Task: estimate the r²SCAN+rVV10 result for glassy Si24.7Ca10.9B6.3O35.5N22.7 (remark: a learned potential made the glass).
Answer: longitudinal sound velocity 6.85 km/s and shear-wave velocity VS 3.81 km/s

As measured, FeCr2S4 (Fd-3m) has a Debye temperature of 250 K (cubic spinel, Moessbauer Debye temperature, Moessbauer spectroscopy).
Q: What does MS2 give for spinel iron chromium sulfide?
A: The longitudinal sound velocity is 6.08 km/s, the shear sound velocity is 3.19 km/s and the θ_Debye is 406 K.

Measurements on VSi2 (P6422) find a longitudinal speed of sound of 8.76 km/s (by ultrasonic measurement), a transverse speed of sound of 5.535 km/s (ultrasonic) and a Debye temperature of 665 K (calorimetric, low-temperature specific heat).
Task: estimate the AM05 result for hexagonal vanadium disilicide.
Answer: longitudinal sound velocity 9.18 km/s, shear sound velocity 5.75 km/s and θ_Debye 815 K

Q: What does BEEF-vdW give for CsCl-type TmCd?
A: The longitudinal sound velocity is 3.23 km/s, the shear sound velocity is 1.73 km/s and the θ_Debye is 189 K.

In experiments on EuTe (Fm-3m), the Debye temperature is 140 K (calorimetric, specific heat).
Q: What does revPBE+D3 give for rocksalt europium(II) telluride?
A: The longitudinal sound velocity is 3.21 km/s, the shear sound velocity is 1.93 km/s and the θ_Debye is 188 K.

Task: estimate the r²SCAN+rVV10 result for glassy Si21.1B14.7O64.2 (remark: a learned potential made the glass; the cells have voids).
Answer: longitudinal sound velocity 4.87 km/s and shear-wave velocity VS 2.93 km/s

Measurements on HgSe (F-43m) find a Debye temperature of 151 K (from elastic constants, 10 MHz pulse-echo elastic constants).
Task: estimate the SCAN result for zincblende mercuric selenide (F-43m).
Answer: longitudinal sound velocity 2.97 km/s, shear sound velocity 1.33 km/s and θ_Debye 143 K